{"compound": "Ti₂SF", "space_group": "#187", "method": "PBE", "crystallographic density Dx [g cm⁻³]": 3.88, "cohesive energy [eV/atom]": 5.23, "DOS at EF [per eV per atom]": 1.03}
{"compound": "boron nitride", "space_group": "#187", "system": "isolated sheet, 5-layer slab", "method": "LDA", "energy of cleavage [J m-2]": 0.16}
{"compound": "CoNi₂Si₄Ge₂", "space_group": "#44", "method": "LDA", "N(E) within ~0.4 eV of EF [states/eV per atom]": 0.261}
{"compound": "PbY2Ta2O9", "space_group": "I4/mmm", "system": "at 4 GPa", "method": "vdW-DF-cx", "direction-averaged hole mass mh (harmonic mean) [m_0]": 0.894}
{"compound": "WSTe", "space_group": "#160", "system": "isolated sheet, 2-layer slab", "method": "PET-MAD-S 1.6+D3(BJ) (machine-learned potential)", "energy of cleavage [J m-2]": 0.53}
{"compound": "B2 VRu", "space_group": "Pm-3m", "method": "PBE", "crystallographic density Dx [g cm⁻³]": 9.28, "formation energy with respect to competing phases [meV per atom]": -11, "cohesive energy [eV/atom]": 6.30, "DOS at EF [per eV per atom]": 1.43}
{"compound": "rock-salt LiBr", "space_group": "Fm-3m", "method": "r2SCAN", "G_VRH [GPa]": 16.70, "Hill Young's modulus EH [GPa]": 41.35, "C11 [GPa]": 46.06, "C12 [GPa]": 16.43, "expt.": "shear modulus = 15.02 GPa (NaCl structure, polycrystal, 298 K, Voigt-Reuss-Hill average of single-crystal constants, from single-crystal elastic constants), Young's modulus = 37.67 GPa (NaCl structure, polycrystal, 298 K, Voigt-Reuss-Hill average of single-crystal constants, from single-crystal elastic constants), C11 = 39.4 GPa (300 K), C12 = 18.8 GPa (rock salt, single crystal)"}
{"compound": "brucite MgH₂O₂", "space_group": "#164", "method": "LDA", "calculated minimum direct band gap [eV]": 4.460}
{"compound": "Rb3KCl4", "space_group": "Pm-3m", "method": "PBEsol", "static εr": 5.7}
{"compound": "rock-salt barium telluride", "space_group": "#225", "system": "temperature: 300, bands: hse06, carriers: electrons, doping: 19", "method": "strained cells' stresses (r²SCAN+rVV10)", "longitudinal elastic constant supplied to AMSET [GPa]": 57}
{"compound": "ZrMnCuBe₃", "space_group": "#160", "method": "r2SCAN", "crystallographic density Dx [g cm⁻³]": 5.58, "cohesive energy [eV/atom]": 4.21, "DOS at EF [per eV per atom]": 0.569}
{"compound": "B2 CuZn", "system": "(111) biaxial strain, ε = -1%", "method": "SevenNet-0 (machine-learned potential)", "average volume per atom [Å3/atom]": 12.9, "expt.": "unstrained CuZn (Pm-3m): volume = 12.77 Å³/atom (diffraction)"}
{"compound": "Y₆ScGaN₈", "space_group": "#10", "method": "PET-OMAD-S (machine-learned potential)", "lowest zone-center optical phonon frequency (negative if imaginary) [1/cm]": -61.40}
{"compound": "NiTi2S4", "space_group": "C2/m", "method": "PBEsol+DMFT at 600 K with a fixed double counting, paramagnetic", "energy gap from paramagnetic DMFT [eV]": 0.0, "DFT+DMFT mass enhancement factor": 1.7, "γ_DMFT per f.u. [mJ/(mol K²)]": 7.3, "maximum instantaneous local moment along a single axis (DMFT) [μB]": 1.51, "largest long-time local moment (z component, paramagnetic DMFT) [μB]": 0.3}
{"compound": "calcium pyroniobate", "space_group": "#9", "method": "r²SCAN, of the electrons alone, at long wavelengths", "refractive index n": 2.164, "linear birefringence": 0.071, "expt.": "Ca2Nb2O7 (phase not stated): refractive index = 1.97 (single crystal, least principal value)"}
{"compound": "WReC", "space_group": "#194", "method": "r2SCAN", "crystallographic density Dx [g cm⁻³]": 17.53, "formation energy with respect to competing phases [meV per atom]": 281, "cohesive energy [eV/atom]": 7.55, "DOS at EF [per eV per atom]": 0.42}